Simulation summary

Measurements on unstrained Mo1 S4 W1 (alloy, P63/mmc) find a band gap of 1.4 eV (photoluminescence at ambient conditions). Calculations on Mo1 S4 W1 (P6̄m2) (uniaxial strain ∥ [0001]: +1%) with GFN1-xTB (tight binding) (remark: doubtful: it relaxed to a cell whose proportions differ from the given one's by over 8%) yield a computed band gap of 0.9 eV. Calculations on AuSCl (P21/c) with r2SCAN+D4 yield a static permittivity of 8. Calculations on YNiSb2 (P4/nmm) with r2SCAN meta-GGA yield a density of 7.29 g/cm³, an energy above competing phases of 73 meV/atom, a cohesive energy of 4.22 eV/atom and a states at Fermi level of 0.55 per eV per atom. With r2SCAN meta-GGA, we obtain for Ag1 Br2 Na1 (P4/mmm) an energy of formation of -1.1 eV per atom. With DFT-LDA, we obtain for L21 NbRu₂Al a density of states within about 0.4 eV of the Fermi level of 0.131 states/eV per atom. With r2SCAN meta-GGA, we obtain for BaRh2Ge2 (I4/mmm) a density of 7.58 g/cm³, a cohesive energy of 4.96 eV/atom and a states at Fermi level of 0.22 per eV per atom. With r2SCAN+rVV10, we obtain for Cs1 Ta1 Te3 (P6₃/mmc) an energy of formation of -0.7 eV per atom. Calculations on phosgenite-type lead carbonate bromide with r2SCAN+rVV10 yield a largest Brillouin figure n⁷p²/ρv of 332.7 10⁻⁹ m² s/kg, a change of the mean refractive index with pressure of 15.97 10⁻³ per GPa, a largest stress-optic coefficient of 17.8 per TPa and a largest acousto-optic figure of merit for longitudinal sound of 21.22 10⁻¹⁵ s³/kg. Experiment gives W (Im-3m) a volume of 15.85 Å³/atom (diffraction). Calculations on wolfram with DFT (PBE) yield a volume of 16 Å³ per atom. With DFT (PBE), we obtain for TiCuIn2 (P4/mmm) an energy of formation of 0.0 eV per atom. Calculations on Na2 O3 Ti1 (P1̄) with HSE06 hybrid DFT (remark: without LO-TO splitting) yield a top optical phonon of 663 cm⁻¹. Calculations on a sheet of S1 Se1 W1 (P3m1) (2L) with PBE+D3(BJ) yield a cleavage energy of 0.6 J/m². Calculations on Bi1 Cl6 Cu1 Na2 (R3) with r2SCAN meta-GGA yield an energy of formation of -1.4 eV per atom. In the lab, Bi2WO6 (Pca21) shows a density of 9.5 g/cm³. With r2SCAN meta-GGA, we obtain for Bi2WO6 (Aea2) a density of 9.23 g/cm³, an energy above competing phases of -44 meV/atom and a cohesive energy of 5.13 eV/atom. With r2SCAN meta-GGA, we obtain for KNaZnO2 (C2/m) an electronic permittivity by r2SCAN of 3.14. With an optimally tuned hybrid (PBE-based, with a spin-orbit correction), we obtain for K2 O3 Zn2 (P2₁/c) a computed excess of the least direct gap over the band gap, by the optimally tuned hybrid of 0.00 eV. With DFT (PBEsol), we obtain for burnt lime (uniaxial strain ∥ [001]: +1.5%) a lowest optical phonon at the zone centre (negative if imaginary) of 235.3 cm⁻¹. With DFT (PBEsol), we obtain for InAl2As2Sb (I-4m2) a bulk modulus of 60 GPa. With DFT (PBE), we obtain for sodium trithiophosphate (Cmc2₁) a density of 2.09 g/cm³, an energy above competing phases of -11 meV/atom and a cohesive energy of 3.61 eV/atom. With r2SCAN+rVV10, we obtain for At1 O1 Sm1 (P4/nmm) a density of 8.05 g/cm³ and an energy above competing phases of -195 meV/atom. With r2SCAN+rVV10, we obtain for TlC4F (P1) a density of 5.29 g/cm³ and a cohesive energy of 6.26 eV/atom. With PET-OMat-S+D3(BJ) (machine-learned potential), we obtain for a sheet of diantimony tritelluride (R3̄m) (3L) a cleavage energy of 0.4 J/m². Calculations on kutnohorite CaMn(CO₃)₂ (start: r²SCAN) with G0W0 from r2SCAN yield a band gap by G0W0 from r2SCAN of 6.75 eV, a least direct gap within one spin by G0W0 from r2SCAN of 6.77 eV, a splitting of the conduction edge between the spins by G0W0 from r2SCAN of 0.00 eV and a splitting of the valence edge between the spins by G0W0 from r2SCAN of 0.00 eV. Calculations on Pu3 Si1 (Pm3̄m) with r2SCAN meta-GGA yield a largest atomic moment of 5.39 μB, a magnetisation of 2.15 T, a size of the spin polarisation at Fermi level of 73 % and a lead of parallel spins over the best other order of 77 meV per magnetic atom. With PET-OMat-S (machine-learned potential), we obtain for As3 B1 Ga1 In1 (Imm2) a lowest optical phonon at the zone centre (negative if imaginary) of 57.92 cm⁻¹. Calculations on La3Al (Pm-3m) with r2SCAN meta-GGA yield a net moment of 0.0 μB per atom. Calculations on Bi6 Lu1 Mn5 (C2/m) (double counting: fixed, kelvin: 600) with PBEsol+DMFT at 600 K with a fixed double counting yield a magnetic ions' share of the states at the poorer edge of the gap by DMFT, taken as 0 if there is no gap or a wide band sets it of 0.0 %. Calculations on In2 K2 S4 Si1 (P2₁) with r2SCAN meta-GGA yield a density of 2.95 g/cm³, an energy above competing phases of 87 meV/atom and a cohesive energy of 3.50 eV/atom. With PBEsol+DMFT at 600 K, paramagnetic, we obtain for Ba2 Bi2 Mn1 (Ibam) (double counting: following, kelvin: 600) a gap of the paramagnet by DMFT of 0.3 eV, a paramagnet's largest lasting local moment along one axis by DMFT of 4.7 μB and a largest instantaneous local moment along one axis by DMFT of 4.77 μB. With r2SCAN meta-GGA, we obtain for SrLu2O4 (Fd-3m) a net moment of 0.0 μB per atom. With HSE06 hybrid DFT, we obtain for Hf1 Mg1 N2 (I4₁/amd) a computed band gap of 1.8 eV. With r2SCAN meta-GGA, we obtain for As2 Ti1 V1 (P3̄m1) a net moment of 0.0 μB per atom.